Calculated properties

At the PET-OMat-S (machine-learned potential) level, Cu2SnTe3 (Imm2, orthorhombic) (at 1.5 GPa) shows a volume of 28.5 A^3/atom. According to r2SCAN, ScCr2B2 (I4/mmm) has an intraband plasma frequency of 4.40 eV, a Fermi-surface rms average of vF of 6.19 ×10⁵ m/s, a ρ·λ of 15.9 ×10⁻¹⁶ Ω m², a smallest intraband plasma frequency of 3.41 eV, a highest plasma frequency ωp in any direction of 4.82 eV and a resistivity–mean free path product along the best axis of 13.4 ×10⁻¹⁶ Ω m². According to r2SCAN, LiAsF6·H2O (Imma, orthorhombic) has a vibrational Helmholtz energy A_vib at 50 K of 111 meV atom⁻¹, a vibrational Helmholtz energy A_vib at 100 K of 108 meV atom⁻¹, a vibrational Helmholtz energy A_vib at 200 K of 99 meV atom⁻¹, a vibrational Helmholtz energy A_vib at 298 K of 82 meV atom⁻¹, a vibrational Helmholtz energy A_vib at 600 K of -2 meV atom⁻¹ and a vibrational Helmholtz energy A_vib at 1000 K of -164 meV atom⁻¹. At the r2SCAN level, LaSc2Ga3 (P4/mmm, tetragonal) (remark: metallic, and in good metals electrons carry most of the heat) shows a bulk/shear modulus ratio of 1.91, a speed of longitudinal sound waves of 4.65 km/s, a vt of 2.58 km/s, an average elastic wave velocity vm of 2.88 km/s, a Debye temperature TD of 310 K and a κ_min of 0.71 W/m·K. At the r2SCAN+U level, Cd(VO)2(PO4)2 (Fdd2, orthorhombic) shows a ΔHf of -2.40 eV per atom. According to r2SCAN, Ru3WO8 (Immm) has a volume of 10.7 A^3/atom. According to DD-RSH-CAM, In4TeSe2S (Pm, monoclinic) has a calculated largest energy gap near the Fermi level of 1.215 eV and a calculated E_LUMO − E_HOMO of 1.215 eV. According to r2SCAN with HSE06 band edges, Nb_{Ti} in Sr2TiO3F2 (P4/nmm, tetragonal) (remark: further charges may be stable) has an unpaired-spin count for q = +1 of 0.00 and an unpaired-spin count for q = 0 of 1. According to r2SCAN with HSE06 band edges, the Si(001)/BaSi interface, with segregated W (remark: this method failed its lab check) has an n-type barrier height of 0.36 eV and a p-type barrier height of 0.76 eV. Experimentally, Ca (Fm-3m) has a C44 of 16.3 GPa (fcc, single crystal, 295 K). According to rev-vdW-DF2, fcc Ca (Fm-3m, cubic) has an elastic stiffness constant C33 of 22.3 GPa, an elastic stiffness constant C44 of 11.5 GPa and an elastic stiffness constant C66 of 11.5 GPa. At the r2SCAN level, inverse spinel MgGa2O4 (Imma, orthorhombic) (at 300 K) shows a cubic anharmonic force as a percentage of the harmonic force at classical thermal displacements of 16, a percent of heat-carrying phonon scattering due to four-phonon processes of 3 and a Wigner coherence term as a percentage of total κL of 1. According to r2SCAN+D3(BJ), NbPt4Se8Te2 (P3m1, trigonal) (+1.6% biaxial strain in the (0001) plane) has a volume of 22.5 A^3/atom. At the r2SCAN level, Cu2HgSiTeS3 (Cm, monoclinic) shows an elastic constant C46 of -1.7 GPa. At the PBEsol level, KAlS2 (I-4m2, tetragonal) shows a wavenumber of the lowest-lying optical phonon at the Brillouin zone centre (negative if imaginary) of 110.1 1/cm, a direction-averaged optical dielectric constant of 4.372, a polarization-averaged long-wavelength refractive index of 2.091 and a birefringence (ne − no) of -0.105. At the r2SCAN level, Mg14CrAl (P-6m2, hexagonal) shows an EFG tensor eigenvalue Vzz for Al of -0.09 ×10²¹ V/m², an asymmetry parameter of the electric field gradient at Al of 0.06, an absolute value of eQV_zz/h at the aluminum nucleus of 0.335 MHz and a highest NQR transition frequency for Al of 0.100 MHz. According to HSE06, Li_{Hg} in Ag2HgI4 (P-42m, tetragonal) (remark: further charges may be stable) has a trap level Et − Ev (0/-) of 0.19 eV and a trap depth Ec − Et (0/-) of 1.84 eV. At the HSE06 level, RbInSnCl6 (P312, trigonal) shows a calculated electronic band gap of 3.71 eV. According to r2SCAN, Cd3HgS2Te2 (P3m1, trigonal) (+2% uniaxial strain along [0001]) (remark: without LO-TO splitting) has an ω_max(Γ) of 270 1/cm. According to r2SCAN+SOC, C2H6O2N4 (P21/c) has a valence-band spin splitting of 0.00 meV, a VB spin-splitting coefficient α of 0.00 eV Å, a CB spin splitting of 0.00 meV and a spin-splitting coefficient α for conduction electrons of 0.00 eV Å. When Cu (Fm-3m) is measured, the shear modulus is 48.3 GPa (293 K, 99.9% purity), the Young's modulus is 125 GPa (annealed), the Poisson's ratio is 0.343 (A1 (fcc)), the C11 is 167 GPa (fcc, 300 K, electromagnetic acoustic resonance) and the C12 is 123 GPa (fcc, single crystal, 298 K). According to optB88-vdW, Cu has a modulus of elasticity in shear (isotropic) of 47.5 GPa, an isotropic Young's modulus of 128 GPa, an isotropic Poisson's ratio of 0.347, an elastic stiffness constant C11 of 174 GPa, an elastic stiffness constant C12 of 122 GPa and an elastic stiffness constant C13 of 122 GPa. At the r2SCAN level, the 121Sb Mössbauer spectrum of Gd2InSbO7 (Imma) shows a Sb isomer shift relative to InSb of 8.05 mm/s, an eQV_zz(Sb) of -5.12 mm/s, an EFG tensor eigenvalue Vzz for Sb of 11.7 ×10²¹ V/m² and an asymmetry parameter of the electric field gradient at Sb of 0.37. At the r2SCAN level, YbBi2S4 (Pnma, orthorhombic) shows a density of states effective mass for electrons of 3.7 m_e, a Nc at room temperature of 1.8e+20 cm⁻³, an energy offset of the second conduction band from the first of 0.00 eV, a m*_DOS,h of 35 m_e, a valence-band effective DOS at room temperature of 5.3e+21 cm⁻³ and an energy offset between the first and second valence bands of 0.00 eV. At the r2SCAN level, Ba4Pd3Au (Pmm2) shows an intraband plasma frequency of 2.79 eV, a Fermi-surface rms average of vF of 4.68 ×10⁵ m/s, a ρ·λ of 32.3 ×10⁻¹⁶ Ω m², a smallest intraband plasma frequency of 2.56 eV, a highest plasma frequency ωp in any direction of 2.98 eV and a resistivity–mean free path product along the best axis of 30.1 ×10⁻¹⁶ Ω m². According to r2SCAN+D3(BJ)-ATM, YRu3AlSn (P63/mmc, hexagonal) (+3.6% biaxial strain in the (0001) plane) has a calculated electronic band gap of 0.00 eV. At the r2SCAN with HSE06 band edges level, the Cd2SeTe(110)/HfGe interface (remark: this method failed its lab check) shows an n-type barrier height of -0.24 eV and a p-type barrier height of 1.34 eV. According to HSE06, Sb3PoO9 (Cmcm) has a calculated minimum vertical gap between the valence and conduction bands of 1.92 eV. According to r2SCAN, Ba3Sc2O5Se (P4/mmm, tetragonal) (at 300 K) has a phononic part of the thermal conductivity for heat flow along the crystallographic a axis of 4.6 W/m·K, a lattice thermal conductivity along the b axis of 4.6 W/m·K and a lattice thermal conductivity along [001] of 1.6 W/m·K. At the r2SCAN+rVV10 level, La6BiAs2S3 (C2/m, monoclinic) shows a S 3p contribution to N(EF) in states per eV per S atom of 0.047. At the r2SCAN level, LaCo5Ga7 (Imm2, orthorhombic) shows a 4s-projected electron count per Ga site in the occupied bands of 1.1, an occupied Ga 4s band centre relative to EF of -6.90 eV, a 4p-projected electron count per Ga site in the occupied bands of 2.3 and an occupied Ga 4p band centre relative to EF of -4.15 eV. At the HSE06 level, Na3AsS4 (I-43m, cubic) shows a crystal density of 2.541 g/cm³, a mean NN distance of 2.444 Å, a cell parameter a of 7.085 Å and a mean distance d_avg of the 4 nearest atoms from the Na site of 2.895 Å. According to r2SCAN+U, K2LiPuBr6 (P21/c, monoclinic) has a calculated electronic band gap of 2.00 eV. According to r2SCAN, Sr3Ca4Sn4 (Immm) has a shear modulus of 19.1 GPa, a modulus of elasticity in tension of 47.9 GPa, a Poisson coefficient of 0.25, a crystal density of 3.91 g/cm³, a bulk modulus −V(∂P/∂V) of 31.5 GPa and a universal elastic anisotropy index of 0.99.